Calculated properties

| formula | symmetry | system | theory | remark | result | experiment |
|---|---|---|---|---|---|---|
| Sr5Cr4O9 | Amm2 | - | r²SCAN+U | - | average AM spin splitting 0.000 eV; max. AM spin splitting 0.00 eV; current spin polarization along the optimal direction 0.0 % | - |
| SrCa2Mn6N6 | R-3 | - | r²SCAN+rVV10 | - | largest atom-resolved magnetic moment 3.43 Bohr magnetons; spontaneous magnetization 0.00 T; E(lowest non-FM order) − E(FM) -629 meV per magnetic atom | - |
| HfF4 | Cmcm | - | r2SCAN | - | mass per unit volume 7.57 g/cm3; cohesive energy (E_coh) 6.01 eV/atom | HfF4 (C2/c): cohesive energy 5.97 eV per atom (heats of formation); HfF4 (monoclinic, C2/c): density 7.13 g/cm³ |
| rhombohedral ordered Sc0.25In0.5Ga0.25N | R-3m, No. 166 | - | PBEsol | - | lattice parameter a 3.193 Å; cell parameter along the c axis 30.99 Å; mass per unit volume 7.289 g/cm3; mean nearest-neighbour (NN) spacing 2.225 Å | - |
| monoclinic NaCaTi2SiO10P | C2, No. 5 | - | r2SCAN | - | mass per unit volume 3.43 g/cm3; energy relative to competing phases 5 meV per atom; cohesive energy (E_coh) 6.13 eV/atom | - |
| triclinic Al2Hg3S2Br4 | P-1, No. 2 | - | the Bethe-Salpeter equation (on r²SCAN's bands) | - | Bethe-Salpeter binding energy Eb of the first singlet exciton 0.441 eV; energy offset ΔE of the lowest optically bright exciton from the lowest singlet state 0.000 meV; splitting between the lowest singlet and the first non-dark singlet 0.000 meV; total oscillator strength of the lowest bright exciton 5.81 per nm³; f_osc (first bright exciton, optimal polarization) 17.4 per nm³; singlet–triplet energy gap ΔEST 613.5 meV | - |
| smithsonite (ZnCO3) | - | biaxial ε∥ = +0.5%, (0001) plane | PBEsol | - | min. optical phonon freq. at Γ (imag. as negative) 149.0 1/cm; mean high-frequency relative permittivity 3.489; zero-frequency electronic refractive index (directional average) 1.868; birefringence (ne − no) -0.260 | unstrained ZnCO3 (R-3c): refractive index 1.7; unstrained ZnCO3 (smithsonite, R-3c): size of the birefringence 0.225 (at 589 nm) |
| sphalerite-type CdSe | - | biaxial ε∥ = +2.4%, (111) plane | WC | - | electron effective mass 0.04 m0 | CdSe (F-43m): electron mass 0.119 m_e (film, doped, 10.5 nm, 4.2 K, cyclotron resonance) |
| tetragonal PtRb2Br5 | I4/mmm, No. 139 | - | r2SCAN | - | mass per unit volume 4.41 g/cm3; energy relative to competing phases 27 meV per atom; cohesive energy (E_coh) 2.96 eV/atom | - |
| monoclinic ordered Hf0.2Ti0.8N | C2/m, No. 12 | C on the N site (C_N) (next to 1 Hf and 5 Ti), 1 in every 15 substituted | PBEsol | - | lattice parameter a 10.02 Å; unit-cell parameter b 3.029 Å; cell parameter along the c axis 7.414 Å; ⟨d⟩ from the doped site to its 6 NNs 2.118 Å; relative change in mean atomic volume 0.459 % | - |
| hexagonal AlNiZr | P-62m, No. 189 | - | r²SCAN+rVV10 | - | formation energy from the elements -0.67 eV/atom | - |
| cubic HgCsBr3 | Pm-3m, No. 221 | - | PET-OMat-S (machine-learned potential) | - | atomic volume 36.8 Å^3/atom | volume 38.42 Å³/atom (diffraction) |
| P3N5H4Br6 | P1 | - | r²SCAN+D4 | - | computed minimum direct band gap 2.85 eV | - |
| rhombohedral HfBaF6 | R-3, No. 148 | - | r2SCAN | - | mass per unit volume 6.02 g/cm3; energy relative to competing phases 20 meV per atom; cohesive energy (E_coh) 5.87 eV/atom | - |
| orthorhombic Pr4O4Se3 | Amm2, No. 38 | - | r2SCAN | 4f moments left out | net magnetic moment μ 0.00 Bohr magnetons per atom | - |
| rhombohedral ordered HgI0.5Br1.5 | R-3, No. 148 | - | r²SCAN+rVV10 | - | net magnetic moment μ 0.00 Bohr magnetons per atom | - |